Calculated properties

r2SCAN meta-GGA predicts that SrPd2GaSb in P4/nmm, No. 129 has an E_form of -0.81 eV/atom.
r2SCAN meta-GGA predicts that HoGa2 in P6/mmm, No. 191 has a volume per atom of 20.4 Å³/atom. In experiments on it, the volume is 20.51 Å³/atom (diffraction).
r2SCAN+rVV10 shifted to the HSE06 gap predicts that C18H19N in C2 has a long-wavelength refractive index of 1.78, an electronic dielectric constant of 3.16, a 589 nm refractive index of 1.83, a Δn(λ → ∞) of 0.327, a birefringence at 589 nm of 0.398 and an Abbe value of 18.
r2SCAN meta-GGA predicts that K2CaV2O7 in P-1, No. 2 has a valence-band separation E_v1 − E_v2 of 0.02 eV.
r2SCAN meta-GGA predicts that LaZrSn in I4/mmm, No. 139 has a density of states at the Fermi energy of 0.46 per eV per atom.
r2SCAN meta-GGA gives La2Ti2O5S2 in I4/mmm, No. 139 a shortest Ti–O bond length of 1.79 Å, a shortest La–O bond length of 2.55 Å and a shortest La–S bond length of 2.89 Å.
HISS+SOC predicts that BeAg2SnTe4 in I-4, No. 82 has a conduction-band effective mass of 0.27 m₀.
r2SCAN+rVV10 gives a-C58H23Si13N6 (ρ = 2.253 g/cm³) (remark: a learned potential made the glass) a modulus of elasticity of 182.010 GPa, an average atomic coordination of 3.419, an average nearest-neighbor bond length of 1.621 Å, a formation energy of 0.177 eV/atom and a pressure P of 3.101 GPa.
r2SCAN+rVV10 predicts that tetragonal BiOBr (T = 600 K) has a frequency at 50% cumulative lattice thermal conductivity for 100 nm grains of 54 cm-1 and a frequency at 90% cumulative lattice thermal conductivity for 100 nm grains of 322 cm-1.
DFT (PBEsol) gives KScCdF6 in P312, No. 149 an elastic stiffness constant C33 of 23.44 GPa, an elastic stiffness constant C44 of 11.92 GPa, a Poisson's ratio from the Hill-averaged bulk and shear moduli of 0.312, a speed of sound (longitudinal, polycrystalline) of 3.683 km/s, a transverse sound velocity v_t of the polycrystalline aggregate of 1.924 km/s and an elastic Debye temperature θ_D of 247.5 K.
rev-vdW-DF2 gives Li3BiS4 in I-42m, No. 121 a volume per atom of 22.6 Å³/atom.
r2SCAN meta-GGA gives Sn-119 Mossbauer data on ScAg2Sn in Pmmn, No. 59 an isomeric shift of Sn referred to CaSnO3 or SnO2 of 1.79 mm/s, a tin quadrupole splitting Δ of -1.28 mm/s, a principal EFG component V_zz at the Sn site of 14.1 ×10²¹ V/m² and an asymmetry parameter η of the Sn EFG tensor of 0.76.
r2SCAN meta-GGA gives the neutral oxygen vacancy in Gd3YO6 in R-3, No. 148 (18f (0.03, 0.22, 0.4), under oxygen-rich growth conditions) an energy of formation with atoms fixed at their unrelaxed positions of 6.93 eV and a change in total magnetic moment of 0.0 Bohr magnetons.
HSE06 with spin–orbit coupling predicts that TlNbOBr4 in C2, No. 5 has a Seebeck coefficient α (undoped, direction of maximum σ, T = 900 K) of 177 uV/K, an undoped Seebeck coefficient along the second-best conducting direction at 900 K of -163 uV/K and a thermoelectric power of the undoped crystal along its least conducting principal axis at 900 K of 1017 uV/K.
r2SCAN meta-GGA predicts that TiRh4Zn2Al(100) in P4/mmm, No. 123 (top layer TiRh2Zn, then Rh2ZnAl) has a vacuum work function of 4.65 eV.
HSE06 hybrid DFT gives Bi2GaSbTe6 in P1 (remark: doubtful) a conduction-band effective mass of 0.28 m₀.